Simulation summary

monoclinic La6SbTe3S2 (C2/m) by r2SCAN+rVV10 → volume-normalised absorption cross-section of a small spherical particle in water over 400–700 nm 13 μm²/μm³, volume-normalised absorption cross-section of a small spherical particle in water over 700–1350 nm 21 μm²/μm³
Ca2Ge (Fm-3m), Li on Ca's site by r2SCAN with HSE06 band edges → acceptor ionization energy (1-/0) 0.36 eV, Ec − ε(1-/0) 0.67 eV
monoclinic Au2Pd3Sc2 (C2/m) by DFT (r2SCAN) → elastic tensor component C44 76.3 GPa, elastic tensor component C55 51.2 GPa, elastic tensor component C66 75.3 GPa, elastic tensor component C15 -14.0 GPa, elastic tensor component C25 -0.7 GPa, elastic tensor component C35 5.5 GPa
orthorhombic LaI3 (Cmcm) by hybrid DFT (HSE06) → calculated electronic band gap 2.65 eV; vs observed: band gap = 3.3 eV
VNaSi2O6 pyroxene by r2SCAN+D3 → calculated smallest direct band-gap energy Eg,dir 1.07 eV
orthorhombic Al2NiCa (Cmcm) by DFT (r2SCAN) → elastic tensor component C44 39.7 GPa, elastic tensor component C55 78.3 GPa, elastic tensor component C66 43.3 GPa
monoclinic Dy2OS2 (P21/c), S vacancy, site 4e at 0.42 0.22 0.47 by r2SCAN with HSE06 band edges (remark: further charges may be stable) → zero-phonon line (ZPL) for hole capture at q = +1 2.12 eV, dFC (hole capture, initial charge state +1) 0.62 eV, mean phonon energy ħω for hole capture at q = +1 27 meV, S (Huang–Rhys, lower bound) for h⁺ capture at q = +1 22.7, classical barrier for nonradiative hole capture in charge state +1 0.91 eV, vertical emission energy for radiative hole capture by the +1 state 1.50 eV
triclinic C12H8AgF6N6P (P-1) by r2SCAN+rVV10 → volume 10.7 Å³ per atom; vs observed: volume = 11.26 Å³/atom (110 K, diffraction)